DFT results

crystal, symmetry, system, functional, remark, result, experimental value
RuTaO4, I41md, -, "Meep, on r2SCAN", -, extinction ratio of the wire-grid polariser at a wavelength of 248 nm 15.9 dB; TM transmittance of the wire-grid polarizer at 248 nm 57 %, -
Mn14FeGa, Cmmm, -, r²SCAN, -, avg. Bader vol. (Mn) 14.1 Å^3; avg. Bader vol. (Fe) 14.4 Å^3; avg. Bader vol. (Ga) 16.3 Å^3, -
AuInTe2, I-42m, -, r2SCAN and r2SCAN+rVV10, signs depend on the cell's orientation, ionic contribution to the electro-optic coefficient r41 0.66 pm/V; ionic contribution to the electro-optic coefficient r63 -0.02 pm/V, -
ZnSb2, P21/c, -, r2SCAN+rVV10, -, electron effective mass m* 0.20 mₑ, -
La3AuGeSe7, P63, at 600 K, r2SCAN+rVV10, -, heat-carrier mean free path (median) 19 nm; median speed of heat-carrying phonons 1.9 km/s; median lifetime of the phonons responsible for heat conduction 10 ps, -
Sc2(CO3)3, I213, -, r²SCAN, has imaginary modes, high-frequency dielectric constant 3.03; refr. index 1.74; birefringence 0.000; optical reflectivity at photon energies below E_g 0.073; optical polarizability 16.5 Å³ per formula unit; largest ω_LO among the polar modes 1616 cm⁻¹, -
Ca3TeS2, P-3m1, CB electrons, HSE06 + spin-orbit coupling, -, S at carrier concentration 1e+18 cm⁻³ and T = 300 K -492 μV K⁻¹; S at carrier concentration 1e+19 cm⁻³ and T = 300 K -296 μV K⁻¹; S at carrier concentration 1e+20 cm⁻³ and T = 300 K -121 μV K⁻¹; S at carrier concentration 1e+21 cm⁻³ and T = 300 K -31 μV K⁻¹, -
PdTa2Se6, C2/m, -, r2SCAN+D3(BJ), -, calculated density 7.873 g/cc; mean nearest-neighbour distance 2.549 Å; lattice constant a 13.48 Å; unit-cell edge length b 3.548 Å; unit-cell parameter c 8.642 Å; conventional unit cell angle β 106.0 degrees, "a = 12.418, b = 3.369, c = 10.395 Å (layered monoclinic, single crystal, 100 K, synchrotron single-crystal XRD, on the paper's own axes)"
GeO2, Ama2, absolute temperature 300 K, r²SCAN, -, frequency at 50% cumulative lattice thermal conductivity for 100 nm grains 77 cm⁻¹, -
V3Fe, P4/mmm, -, r²SCAN, -, optical reflectivity R at 450 nm 55 %; optical reflectivity R at 550 nm 55 %; optical reflectivity R at 633 nm 59 %; optical reflectivity R at 650 nm 60 %, -
BaPd3Cu2, P6/mmm, -, r²SCAN, -, worst-axis resistivity scaling figure of merit ρ_0 × λ 25.6 ×10⁻¹⁶ Ω m², -
Zn3Co3(AsO4)4, P21/c, -, r2SCAN+U, -, net magnetic moment μ 0.00 μB/atom, -